DFT results

Pd2AuBi (Fm-3m) by r²SCAN → unit cell dimension a 6.631 Å
CsGeO6Cl (P312) by HSE06 → unit cell dimension a 4.720 Å, c-axis lattice parameter 6.806 Å, density 4.262 g/cm^3, mean nearest-neighbour distance 1.837 Å, shortest Cs–neighbor distance in the first coordination shell 3.017 Å, d_max from Cs to its first coordination shell 3.017 Å
MnFeCo2 (P4/mmm) by r²SCAN → unit cell dimension a 4.023 Å, c-axis lattice parameter 2.838 Å
NaAsS2 (P2_1/c) by r²SCAN → unit cell dimension a 5.855 Å, cell parameter along the b axis 11.526 Å, c-axis lattice parameter 5.608 Å, lattice parameter β 90.65 °
SnGeSeTe (R3m) by r²SCAN+rVV10 → unit cell dimension a 4.189 Å, c-axis lattice parameter 43.07 Å, density 6.057 g/cm^3, mean nearest-neighbour distance 2.838 Å, shortest Te–neighbor distance in the first coordination shell 2.836 Å, d_max from Te to its first coordination shell 3.328 Å
SbSBr (C2/m) by r²SCAN+D3(BJ) → unit cell dimension a 12.08 Å, cell parameter along the b axis 3.941 Å, c-axis lattice parameter 8.597 Å, density 4.761 g/cm^3, mean nearest-neighbour distance 2.632 Å, average bond length from Sb to its 5 closest atoms 2.736 Å [experimental value: SbSBr (Pnma): density 4.94 g/cm³ (298 K, X-ray)]
antifluorite Mg2Ge (Fm-3m) by vdW-DF3-opt2 → unit cell dimension a 6.372 Å [experimental value: a = 6.38 Å (300 K)]
NaSi3BO8 (P-1) by r²SCAN → unit cell dimension a 6.818 Å, cell parameter along the b axis 7.194 Å, c-axis lattice parameter 7.441 Å, angle between the b and c axes 115.37 °, lattice parameter β 100.68 °, unit-cell parameter γ 107.03 ° [experimental value: a = 7.839, b = 12.373, c = 6.807 Å (triclinic feldspar, B ordered in T1o, single crystal, 300 K, C-1 setting, single-crystal X-ray diffraction, on the paper's own axes)]